compound, symmetry, system, functional, result, expt.
beta-germanium diselenide, P2₁/c, "interstitial hydrogen, growth conditions giving the lowest defect formation energy", r2SCAN+rVV10 with HSE06 band edges, formation energy with Fermi level at valence band top (charge +1) 0.23 eV; formation energy with Fermi level at valence band top (charge -1) 3.31 eV, -
Cl₈Ga₂Mn, C2/m, -, r2SCAN+U+rVV10, energy above hull 8 meV/atom; density 2.78 g/cm³, -
Bi₅Ca₈P, I4̄, -, r2SCAN+rVV10, shear modulus 17.2 GPa; Young's modulus 45.0 GPa; Poisson ratio 0.31; density 5.50 g/cm³; hydrostatic bulk modulus 39.8 GPa; universal anisotropy index 1.0, -
cubic scandium oxide, Ia3̄, complex of a missing scandium atom and interstitial hydrogen, HSE06, binding energy (positive if they attract) (v_Sc(-1) + H_i(+1) → v_Sc–H_i(0)) 1.68 eV; binding energy (positive if they attract) (v_Sc(-3) + H_i(+1) → v_Sc–H_i(-2)) 1.99 eV; binding energy (positive if they attract) (v_Sc(-3) + H_i(-1) → v_Sc–H_i(-4)) -0.74 eV, -
Co₂PtSc₃, P4/mmm, -, r²SCAN, log moment slope with log volume 1.73; hydrostatic bulk modulus 117 GPa, -
Ni2V2O7, C2/m, -, HSE06, volume 11.8 Å³/atom, Ni2V2O7 (P21/c): volume 11.33 Å³/atom (diffraction)
K2BaPaTe4, P2/m, -, r2SCAN+rVV10, mean Bader charge (K) 0.80 e; mean Bader charge (Ba) 1.38 e; mean Bader charge (Pa) 1.95 e; mean Bader charge (Te) -1.23 e, -
Ag₂HgSnTe₄, I4̄2m, -, HSE06, computed least direct gap 0.27 eV; computed band gap with spin-orbit coupling 0.00 eV, -
PrSeF, P4/nmm, -, r²SCAN, mean Bader basin volume (Pr) 18.1 Å³; mean Bader basin volume (Se) 29.4 Å³; mean Bader basin volume (F) 12.4 Å³, -
NSc₂Y, R3̄m, -, r²SCAN, field gradient Vzz (Y) -13.9 ×10²¹ V/m²; field gradient's asymmetry (Y) 0.00; field gradient Vzz (Sc) -0.01 ×10²¹ V/m²; field gradient Vzz (N) 0.09 ×10²¹ V/m²; field gradient's asymmetry (N) 0.00; quadrupole coupling size (N) 0.046 MHz, -
LaBeH5, Imm2, -, r²SCAN, states at the Fermi level 0.038 per eV per atom, -
AtBrCa, C2/m, -, r2SCAN+rVV10, "electrons per atom (filled shells, At 6p) 5.6; band centre from the valence band top (filled shells, At 6p) -0.96 eV; electrons per atom (filled shells, Br 4p) 5.7; band centre from the valence band top (filled shells, Br 4p) -2.32 eV", -